Computed values

formula	symmetry	system	theory	remark	result	experiment
Na3RhPu3S8	R-3m	-	DFT (r2SCAN)	-	sizes of spin moments (with spin-orbit coupling, Pu) 4.32 μB; net spin moment (with spin-orbit coupling) 13.57 μB per formula unit	-
Ag (100)/BaHfN₂ (001)	-	-	r2SCAN+rVV10	this method failed a lab check: work of separation	work of separation 0.863 J/m²	-
WSe2 on Mo0.75W0.25Te2	-	-	HSE06 with r2SCAN's spin-orbit shift	-	calculated lower sheet's gap 1.33 eV; calculated upper sheet's gap 1.72 eV	-
(202̄1) Ge₄LaRh₆ surface	P6̄m2	Ge termination above 2 Ge	DFT (r2SCAN)	-	work function 4.44 eV	-
RbAg3Te2	C2/m	(001) surface, ending in Rb over Te, from the bulk band edges	hybrid DFT (HSE06)	-	surface electron affinity 1.94 eV	-
B2 RuV	Pm3̄m	at 16 GPa	hybrid DFT (HSE06)	-	volume 12.5 Å³/atom	RuV (Pm-3m) at ambient pressure: volume = 13.50 Å³/atom (diffraction)
Ga₂₄O₄₈Si₅Ti	P2/m	-	r2SCANh	-	volume 10.5 Å³/atom	-
L21 Co₂GaMn	-	-	DFT (r2SCAN)	-	nearest neighbours (Co–Ga) 2.46 Å; nearest neighbours (Co–Mn) 2.46 Å	-
BeMgSe₂	P4̄m2	temperature: 300	r2SCAN+rVV10	-	lattice thermal conductivity along c at 300 K by the Boltzmann equation in r2SCAN 20.55 W/(m K)	-
Ni₀.₆₃Si₀.₂₈Cu₀.₀₉ metallic glass	-	-	DFT (r2SCAN)	a learned potential made the glass; some cells are partly ordered	density 7.64 g/cm³	-
(101̄2) GaNi₃Y₂ surface	P6₃/mmc	-	RPBE	-	adsorption energy of whole N2 in RPBE -0.44 eV	-
GeMg₃O₄	R3̄m	-	DFT-PBEsol	-	calculated band gap 1.80 eV	-
(100) Ca₂Nb₂O₇ surface	P2₁	O termination above Nb, O and NbO	DFT (r2SCAN)	-	outer atoms move out from slab middle (O) 0.48 Å	-
Co₇V	P6̄m2	-	SevenNet-l3i5 (machine-learned potential)	-	shear modulus (Hill average) 70.02 GPa; Young's modulus (Hill average) 183.5 GPa; elastic constant C11 256.5 GPa; elastic constant C12 133.5 GPa; elastic constant C13 86.69 GPa; elastic constant C33 327.1 GPa	-
GaLa₂MgN	P4/mmm	-	DFT (r2SCAN)	-	states at the Fermi level 0.27 per eV per atom	-
amorphous As7S69Se24	-	-	r2SCAN with HSE06's shift	a learned potential made the glass; this method failed a lab check: Tauc gap, between like materials	calculated Tauc gap 2.105 eV	-
La₃SbTe₂	Immm	-	DFT (r2SCAN)	-	density 6.35 g/cm³; energy above competing phases -2 meV/atom; cohesive energy 4.91 eV/atom; states at Fermi level 0.54 per eV per atom	-
C₅H₁₂N₈O₈	I4̄	-	r2SCAN+rVV10	-	elastic constant (C11) 38.7 GPa; elastic constant (C12) 12.3 GPa; elastic constant (C13) 14.2 GPa; elastic constant (C33) 25.6 GPa; elastic constant (C44) 9.5 GPa; elastic constant (C66) 21.2 GPa	-
V3Co	Pm-3n	at 600 K	DFT (r2SCAN)	-	median free path (heat carriers) 32 nm; median speed (heat carriers) 2.4 km/s; median lifetime (heat carriers) 14 ps	-
wurtzite-stannite Cu2CdGeS4	Pmn21	Li on Cd's site, in the growth that favours it most	r2SCAN with HSE06 band edges	-	formation energy with Fermi level in mid gap 0.08 eV	-
V₃S (110)/HgPo (100)	-	-	r2SCAN+rVV10	-	work of separation 2.10 J/m²; shortest distance across 2.79 Å; contact potential -1.36 eV	-
HfNd₂S₅	Pnma	-	DFT (r2SCAN)	-	highest phonon frequency 348 cm-1; highest longitudinal phonon frequency at gamma 348 cm-1; mean phonon frequency 196 cm-1; Debye temperature of the mean phonon frequency 376 K; widest phonon gap 0 cm-1; zero point energy 36.5 meV/atom	-
HfTiZr	P6₃/mmc	-	DFT (r2SCAN)	-	field gradient Vzz (Hf) -4.35 ×10²¹ V/m²; field gradient's asymmetry (Hf) 0.00; quadrupole coupling size (Hf) 354 MHz; highest NQR line (Hf) 75.9 MHz; field gradient Vzz (Zr) -4.68 ×10²¹ V/m²; field gradient's asymmetry (Zr) 0.00	-
Al₂Br₈Ti	C2/c	-	r2SCAN+U+rVV10	-	hole mass (along b) 10 m_e	-